Computed values

When AuGa (Pnma) is calculated with SevenNet-0 (machine-learned potential) (remark: doubtful: it relaxed to a cell whose proportions differ from the given one's by over 8%; without LO-TO splitting), the highest zone-center phonon is 146 cm⁻¹.
We ran r2SCAN+rVV10 on Sc3In3ZrSe8 (R-3m) (remark: without LO-TO splitting) and found that its highest zone-center phonon is 276 cm⁻¹.
When K2CdO2 (Pbcn) is calculated with r2SCAN (remark: without LO-TO splitting), the highest zone-center phonon is 448 cm⁻¹.
We ran r2SCAN on double perovskite Ca2AlNbO6 (remark: without LO-TO splitting) and found that its highest zone-center phonon is 831 cm⁻¹.
We ran EAM (force field) on hcp Mg (P63/mmc) (+2% biaxial strain in the (0001) plane) (remark: without LO-TO splitting) and found that its highest zone-center phonon is 323 cm⁻¹. When unstrained Mg (hcp, P63/mmc) is measured, the highest zone-centre phonon is 7.23 THz (290 K, Γ3+ mode, from force-constant fit to measured phonon data).
We ran r2SCAN on CoNi5 (Cmmm) (on the lattice of CoCu5) (remark: without LO-TO splitting) and found that its highest zone-center phonon is 242 cm⁻¹.
When ZrSn2Se4Te2 (P3m1) ((0001) in-plane biaxial strain of +1.5%, no out-of-plane cell relaxation) is calculated with rVV10 (remark: without LO-TO splitting), the highest zone-center phonon is 215 cm⁻¹.
We ran PET-OMAD-S (machine-learned potential) on double perovskite barium zinc tungstate (remark: without LO-TO splitting) and found that its highest zone-center phonon is 803 cm⁻¹. Experimentally, it has a highest zone-centre phonon of 822 cm⁻¹ (powder, Raman).
We ran HSE06 on AlB2-type hafnium diboride ((10-10)-plane biaxial strain: +2.25%) (remark: without LO-TO splitting) and found that its highest zone-center phonon is 835 cm⁻¹.
We ran PBEsol on CaB2ZrO6 (R-3c) (remark: without LO-TO splitting) and found that its highest zone-center phonon is 1229 cm⁻¹.